1. GeSb₂Se₄, isolated sheet, two layers, parallel, Se over Ge: r²SCAN+rVV10 lattice constant a 3.972 Å, mean distance to the nearest neighbour 2.764 Å, height between the outermost atoms 24.00 Å, spacing of the two layers' centres 13.54 Å
2. CoSi₂ (110)/ML MoTe₂ junction: r²SCAN+rVV10 unrelaxed work of separation 0.872 J/m², spacing 2.62 Å, work function of the contact 5.09 eV, change of vacuum level on adding the sheet -0.928 eV
3. stannite Cu2CdGeSe4 [I-42m], +0.8% uniaxial strain along [100]: DFT-r2SCAN energy relative to the unstrained cell 0.199 meV/atom, uniaxial stress, positive in tension 0.348 GPa
4. NbTe₂ [P6₃/mmc], -1% biaxial strain in the (0001) plane: rev-vdW-DF2 volume 25.8 Å³ per atom; vs measured: unstrained NbTe2 (C2/m): volume 26.20 Å³/atom (diffraction)
5. LiEu₃O₄ [Pnma], Eu-151 Mossbauer data: DFT-r2SCAN mean isomer shift against EuF3 -7.1 mm/s
6. KMgAgTe₂ [I4̄m2]: r²SCAN0 theoretical band gap 3.22 eV
7. Cu₆ZnAl₆ [Immm]: DFT-r2SCAN magnetic moment 0.00 μB per atom
8. MgTiF6 [R-3], at 300 K: DFT-r2SCAN lattice thermal conductivity 4.1 W/(m K), isotopically pure lattice thermal conductivity 4.2 W/(m K), lattice thermal conductivity in 100 nm grains 3.8 W/(m K), lattice thermal diffusivity 1.6 mm²/s, isochoric heat capacity 2.52 MJ/(m³ K), heat capacity weighted anharmonic linewidth percent of frequency 3.1
9. CaIn5S8 [F-43m]: r²SCAN+rVV10 bulk modulus 63 GPa
10. LaZrC [Pmmn]: DFT-HSE06 theoretical band gap 0.00 eV
11. BaNb₇O₉ [P4/mmm]: DFT-r2SCAN width of the hyperbolic range of photon energy 0.01 eV, chroma C* 7, lightness L* 74, redness a* -2, yellowness b* 7, least plasma energy over polarisations 1.55 eV
12. B1 MgS: a photodiode's simulation (drift-diffusion, with HSE06's gap and AMSET on r²SCAN's bands) photodiode bandwidth 5.24 GHz, bandwidth-efficiency product 5.24 GHz, saturation current density 505.9 A/cm², quantum efficiency at 193 nm 100 %
13. MgGaAlTe3Se [P1], at 600 K: r²SCAN+rVV10 median free path (heat carriers) 42 nm, median speed (heat carriers) 1.9 km/s, median lifetime (heat carriers) 20 ps
14. TlRaIO₆ [P312], at 600 K: DFT-r2SCAN median free path (heat carriers) 7.2 nm, median speed (heat carriers) 1.9 km/s, median lifetime (heat carriers) 3.9 ps
15. Cs2Hg3Sn2S8 [P-1], electrons: HSE06 with spin–orbit coupling Seebeck coefficient at 900 K (doping 1e+18 per cm³) -505 μV/K, Seebeck coefficient at 900 K (doping 1e+19 per cm³) -310 μV/K, Seebeck coefficient at 900 K (doping 1e+20 per cm³) -137 μV/K
16. BaAg2BiAs [P4/nmm]: r²SCAN+rVV10 mean interband ε2 from 800 to 2500 nm 13
17. Sr6ScAl(BO3)6 [R-3]: r²SCANh volume 11.7 Å³ per atom
18. Hf₂Zr₃Rh₃ [Immm]: DFT-r2SCAN theoretical band gap with spin-orbit coupling 0.00 eV
19. Ti₄ON₃ [Pm3̄m]: DFT-r2SCAN phonon-limited resistivity at 300 K along the best direction in r2SCAN, with any correction for spin-orbit coupling 27.25 μΩ cm
20. zinc-blende SiGe [F-43m], B on Ge's site next to interstitial H, an ordered alloy: DFT-HSE06 binding energy (positive if they attract) (B_Ge(-1) + H_i(+1) → B_Ge–H_i(0)) 0.79 eV, binding energy (positive if they attract) (B_Ge(-1) + H_i(-1) → B_Ge–H_i(-2)) -0.13 eV
21. Mn₂Fe₃Sn₃ [Pmmm]: DFT-PBEsol magnetic moment 1.33 μB per atom
22. MoTe2 [P21/m]: DFT-HSE06 theoretical band gap 0.00 eV; vs measured: MoTe2 (1T', P21/m): optical gap 0.06 eV (monolayer, mechanically exfoliated, approximate, FTIR absorption)
23. Rb₃K₃TeS₂Se₃ [R3], -0.75% uniaxial strain along [1-100]: DFT-r2SCAN lowest optical phonon at the zone centre (negative if imaginary) 43.92 cm⁻¹
24. Zr₉Zn₄O₃ [P6₃/mmc]: DFT-r2SCAN hydrostatic bulk modulus 136 GPa